Simulation summary

## CsCl-type CoSi
r²SCAN results
distance to the convex hull: 154 meV atom⁻¹
atomization energy per atom: 5.02 eV atom⁻¹
density of states at the Fermi energy: 0.29 per eV per atom
bare electronic specific heat coefficient γ: 1.36 mJ/(mol K²)
ρ_calc: 6.85 g/cm^3
observed: CoSi (P213): Sommerfeld coefficient 1 mJ/(mol K²) (at a low temperature, from the heat capacity, on a single crystal); CoSi (cubic, P213): density 6.65 g/cm³

## Ru₇W (space group P-6m2, #187)
r²SCAN results
distance to the convex hull: 0.0 meV atom⁻¹
atomization energy per atom: 6.54 eV atom⁻¹
density of states at the Fermi energy: 0.76 per eV per atom
bare electronic specific heat coefficient γ: 14.32 mJ/(mol K²)
ρ_calc: 13.43 g/cm^3
DFT+SOC formation energy: -0.037 eV atom⁻¹

## Bi₄CaO₉ (space group P2/c, #13)
r²SCAN results
vib. entropy (50 K): 39 J/(mol K)
vib. entropy (100 K): 111 J/(mol K)
vib. entropy (200 K): 245 J/(mol K)
vib. entropy (298 K): 351 J/(mol K)
vib. entropy (600 K): 571 J/(mol K)
vib. entropy (1000 K): 743 J/(mol K)

## Ba2W2N5 (space group C2/m)
r²SCAN results
distance to the convex hull: 0.0 meV atom⁻¹
atomization energy per atom: 5.80 eV atom⁻¹
density of states at the Fermi energy: 0.12 per eV per atom
bare electronic specific heat coefficient γ: 2.52 mJ/(mol K²)
ρ_calc: 7.80 g/cm^3
DFT+SOC formation energy: -0.909 eV atom⁻¹

## Y₂C₃N₆ (space group C2/m, #12)
PBEsol results
lowest Γ-point phonon frequency excluding acoustic modes (imaginary reported as negative): 109.1 cm^-1
relative permittivity εr (electronic contribution, averaged over directions): 4.658
directionally averaged linear coefficient of thermal expansion (CTE) at room temperature: 8.027 ppm/°C
mode-averaged Grüneisen parameter at room temperature: 1.052
Cp at room temperature: 182.2 J/(mol K)
entropy (298.15 K): 184.1 J/(mol K)

## L11 PtCo (space group R-3m, #166)
r²SCAN results
distance to the convex hull: 87 meV atom⁻¹
atomization energy per atom: 5.25 eV atom⁻¹
density of states at the Fermi energy: 0.87 per eV per atom
bare electronic specific heat coefficient γ: 4.12 mJ/(mol K²)
ρ_calc: 15.75 g/cm^3
DFT+SOC formation energy: -0.045 eV atom⁻¹
observed: PtCo (P4/mmm): formation enthalpy -25 kJ/mol, or -0.13 eV/atom (thermochemical compilation); PtCo (P4/mmm): density 15.5 g/cm³ (equiatomic permanent-magnet alloy)

## RhBa₆Sb₂ (space group P-62m, #189)
r2SCAN+rVV10 results
distance to the convex hull: 77 meV atom⁻¹
atomization energy per atom: 3.52 eV atom⁻¹
density of states at the Fermi energy: 0.80 per eV per atom
bare electronic specific heat coefficient γ: 16.92 mJ/(mol K²)
ρ_calc: 5.63 g/cm^3
DFT+SOC formation energy: -0.767 eV atom⁻¹

## Rb2LaPaS4 (space group P2/m)
r2SCAN+rVV10 results
distance to the convex hull: 44 meV atom⁻¹
atomization energy per atom: 5.07 eV atom⁻¹
density of states at the Fermi energy: 0.41 per eV per atom
bare electronic specific heat coefficient γ: 7.68 mJ/(mol K²)
ρ_calc: 4.79 g/cm^3
DFT+SOC formation energy: -1.929 eV atom⁻¹

## SnCaS₂ (space group P2₁/m, #11)
r2SCAN+rVV10 results
constant-volume heat capacity at 50 K: 29.2 J/(mol K)
constant-volume heat capacity at 100 K: 62.4 J/(mol K)
constant-volume heat capacity at 200 K: 87.2 J/(mol K)
constant-volume heat capacity at 298 K: 93.6 J/(mol K)
constant-volume heat capacity at 600 K: 98.4 J/(mol K)
constant-volume heat capacity at 1000 K: 99.2 J/(mol K)

## Ca2B2O5 (space group P212121)
r²SCAN results
vib. entropy (50 K): 6.3 J/(mol K)
vib. entropy (100 K): 31.5 J/(mol K)
vib. entropy (200 K): 90.9 J/(mol K)
vib. entropy (298 K): 142.2 J/(mol K)
vib. entropy (600 K): 260.1 J/(mol K)
vib. entropy (1000 K): 362.7 J/(mol K)
observed: Ca2B2O5 (α): standard entropy 145.2 J/(mol K) (298 K)

## Zr2Ta2CoIrSi4 (space group C222)
PBEsol+DMFT results
Sommerfeld constant: 29.62 mJ/(mol K²)

## Ba3W2O9 (space group R-3c)
r²SCAN results
vib. entropy (50 K): 48 J/(mol K)
vib. entropy (100 K): 126 J/(mol K)
vib. entropy (200 K): 258 J/(mol K)
vib. entropy (298 K): 360 J/(mol K)
vib. entropy (600 K): 573 J/(mol K)
vib. entropy (1000 K): 742 J/(mol K)

## Sc6Sn2CN (space group P4/mmm)
r²SCAN results
distance to the convex hull: 0.0 meV atom⁻¹
atomization energy per atom: 5.40 eV atom⁻¹
density of states at the Fermi energy: 0.54 per eV per atom
bare electronic specific heat coefficient γ: 12.7 mJ/(mol K²)
ρ_calc: 4.91 g/cm^3
DFT+SOC formation energy: -1.096 eV atom⁻¹

## SrRh2Sn2 (space group I4/mmm)
PBEsol+DMFT results
Sommerfeld constant: 4.590 mJ/(mol K²)

## Be₈ReMo₃ (space group P3m1, #156)
r²SCAN results
distance to the convex hull: 0.0 meV atom⁻¹
atomization energy per atom: 4.94 eV atom⁻¹
density of states at the Fermi energy: 0.22 per eV per atom
bare electronic specific heat coefficient γ: 6.4 mJ/(mol K²)
ρ_calc: 7.42 g/cm^3
DFT+SOC formation energy: -0.369 eV atom⁻¹

## Fe₃B (space group I-42m, #121)
PBEsol+DMFT results
Sommerfeld constant: 43.16 mJ/(mol K²)

## Al₆Ir₅Co (space group Cmmm, #65)
r²SCAN results
distance to the convex hull: 0.0 meV atom⁻¹
atomization energy per atom: 6.13 eV atom⁻¹
density of states at the Fermi energy: 0.17 per eV per atom
bare electronic specific heat coefficient γ: 4.9 mJ/(mol K²)
ρ_calc: 12.43 g/cm^3
DFT+SOC formation energy: -0.948 eV atom⁻¹

## Pd₃Ni₅Nb (space group Imm2, #44)
PBEsol+DMFT results
Sommerfeld constant: 43.902 mJ/(mol K²)

## B₁₈C₆₀N₁₇H₅ glass (at.%, ρ = 2.467 g/cm³)
r2SCAN+rVV10 results
remark: a learned potential made the glass
vibrational entropy at 300 K: 0.690 k_B per atom
zero point energy EZP: 164 meV atom⁻¹

## wurtzite BeS
PBEsol results
directionally averaged linear coefficient of thermal expansion (CTE) at room temperature: 5.575 ppm/°C
mode-averaged Grüneisen parameter at room temperature: 0.767
Cp at room temperature: 36.20 J/(mol K)
entropy (298.15 K): 30.52 J/(mol K)
observed: BeS (F-43m): heat capacity 34 J/(mol K) (298 K), standard entropy 8.4 cal/(mol K) (298 K)

## AuRhBa₄Cl₂ (space group P2/m, #10)
r2SCAN+rVV10 results
distance to the convex hull: 42 meV atom⁻¹
atomization energy per atom: 4.01 eV atom⁻¹
density of states at the Fermi energy: 0.62 per eV per atom
bare electronic specific heat coefficient γ: 11.60 mJ/(mol K²)
ρ_calc: 5.61 g/cm^3
DFT+SOC formation energy: -1.360 eV atom⁻¹

## Ir₆NiCr (space group P4/mmm, #123)
r²SCAN results
distance to the convex hull: 40 meV atom⁻¹
atomization energy per atom: 6.46 eV atom⁻¹
density of states at the Fermi energy: 0.80 per eV per atom
bare electronic specific heat coefficient γ: 15.12 mJ/(mol K²)
ρ_calc: 19.23 g/cm^3
DFT+SOC formation energy: -0.105 eV atom⁻¹

## Eu₄KS₅ (space group C2/m, #12)
r2SCAN+rVV10 results
distance to the convex hull: 0.0 meV atom⁻¹
atomization energy per atom: 4.91 eV atom⁻¹
density of states at the Fermi energy: 1.13 per eV per atom
bare electronic specific heat coefficient γ: 26.5 mJ/(mol K²)
ρ_calc: 5.22 g/cm^3

## fluorite-type CoF₂
harmonic phonons (r2SCAN+U, with PBEsol+U's Born charges) results
harmonic lattice specific heat at T = 298 K at the r²SCAN+U level: 63.9 J/(mol K)
observed: CoF2 (P42/mnm): heat capacity 68.8 J/(mol K) (single crystal, 298 K)

## ZrCu2Al2 (space group P4/nmm)
r²SCAN results
distance to the convex hull: 78 meV atom⁻¹
atomization energy per atom: 4.50 eV atom⁻¹
density of states at the Fermi energy: 0.44 per eV per atom
bare electronic specific heat coefficient γ: 5.20 mJ/(mol K²)
ρ_calc: 5.83 g/cm^3

## Cd₃TeSe₂ (space group Fdd2, #43)
r2SCAN+rVV10 results
vib. entropy (50 K): 56.4 J/(mol K)
vib. entropy (100 K): 121.2 J/(mol K)
vib. entropy (200 K): 211.2 J/(mol K)
vib. entropy (298 K): 268.2 J/(mol K)
vib. entropy (600 K): 370.8 J/(mol K)
vib. entropy (1000 K): 447.0 J/(mol K)

## Cr₂FeS₄ (space group C2/m, #12)
PBEsol+DMFT results
Sommerfeld constant: 20.300 mJ/(mol K²)

## ordered Na₀.₂₅Li₀.₇₅RuO₂ (space group C2/m, #12)
PBEsol+DMFT results
Sommerfeld constant: 8.564 mJ/(mol K²)

## Pd2Co5NiGe4 (space group Fmm2)
PBEsol+DMFT results
Sommerfeld constant: 72.34 mJ/(mol K²)

## InAgS₂ (space group P3m1, #156)
PET-OMAD-S (machine-learned potential) results
lowest Γ-point phonon frequency excluding acoustic modes (imaginary reported as negative): 60.07 cm^-1
directionally averaged linear coefficient of thermal expansion (CTE) at room temperature: 15.63 ppm/°C
basal-plane linear expansion coefficient α⊥ at room temperature: 17.15 ppm/°C
αc at room temperature: 12.59 ppm/°C
mode-averaged Grüneisen parameter at room temperature: 1.749
Cp at room temperature: 96.12 J/(mol K)

## IrBaSb₂ (space group R-3m, #166)
r2SCAN+rVV10 results
distance to the convex hull: 90 meV atom⁻¹
atomization energy per atom: 4.55 eV atom⁻¹
density of states at the Fermi energy: 0.33 per eV per atom
bare electronic specific heat coefficient γ: 3.12 mJ/(mol K²)
ρ_calc: 8.83 g/cm^3
DFT+SOC formation energy: -0.688 eV atom⁻¹

## ReRh2Pt2 (space group I4/mmm)
r²SCAN results
distance to the convex hull: 18 meV atom⁻¹
atomization energy per atom: 6.08 eV atom⁻¹
density of states at the Fermi energy: 0.96 per eV per atom
bare electronic specific heat coefficient γ: 11.25 mJ/(mol K²)
ρ_calc: 17.9 g/cm^3
DFT+SOC formation energy: -0.115 eV atom⁻¹